First-principles data

Experiment gives ZnO (Fm-3m) a linear thermal expansion coefficient of 15.9 10⁻⁶/K (nanostructure, 298 K, X-ray powder diffraction). Experiment gives ZnO (wurtzite, P63mc) at ambient pressure a Grüneisen parameter of 0.806 (single crystal, 293 K, ultrasonic pulse) and a heat capacity of 40.2 J/(mol K) (298 K). Experiment gives ZnO (zincite, P63mc) at ambient pressure a standard entropy of 43.64 J/(mol K) (298 K). PET-OMAD-S (machine-learned potential) predicts that B1 ZnO (at p = 12 GPa) has an average linear thermal expansion coefficient at room temperature of 7.330 10⁻⁶/K, a heat-capacity-weighted average of the mode Grüneisen parameters at room temperature of 1.383, a heat capacity at room temperature under constant pressure of 42.26 J/(mol K) and an entropy at 298.15 K of 43.86 J/(mol K). PBEsol predicts that BaSb2O6 [P-31m] has a lowest optical phonon frequency at Γ (imaginary shown as negative) of 90.91 1/cm, an average linear thermal expansion coefficient at room temperature of 5.013 10⁻⁶/K, a heat-capacity-weighted average of the mode Grüneisen parameters at room temperature of 0.648, a heat capacity at room temperature under constant pressure of 170.64 J/(mol K) and an entropy at 298.15 K of 191.52 J/(mol K). When CaS (Fm-3m) is measured, the linear thermal expansion coefficient is 17 10⁻⁶/K (rock salt, 298 K), the heat capacity is 47.4 J/(mol K) (300 K) and the standard entropy is 56.5 J/(mol K) (B1, 298 K). PBEsol gives B1 CaS an average linear thermal expansion coefficient at room temperature of 13.45 10⁻⁶/K, a heat-capacity-weighted average of the mode Grüneisen parameters at room temperature of 1.461, a heat capacity at room temperature under constant pressure of 46.80 J/(mol K) and an entropy at 298.15 K of 55.70 J/(mol K). PBEsol, harmonic, at constant volume gives Li3NdSb2 [P-3m1] an isochoric heat capacity at T = 298 K from harmonic lattice dynamics (DFT-PBEsol) of 135.6 J/(mol K).